Computed values

KOH (P21/c) | hybrid DFT (HSE06) | volume: 14.2 Å³/atom [expt.: volume 14.04 Å³/atom (diffraction)]
Zn3SiSb2Te2 (P-4m2) | r2SCANh | calculated band gap: 0.83 eV
CeThO4 (P4/mmm) | the Bethe-Salpeter equation (on r2SCAN's bands) | binding energy of the lowest singlet exciton by the Bethe-Salpeter equation: 0.484 eV | height of the first bright exciton above the lowest singlet: 96 meV | total oscillator strength of the first bright exciton: 0.60 per nm³ | best-polarised oscillator strength of the first bright exciton: 0.9 per nm³ | height of the lowest singlet exciton above the lowest triplet: 14.2 meV
cubic Laves phase YRh2 | DFT-PBE | density of states within about 0.2 eV of the Fermi level: 0.598 states/eV per atom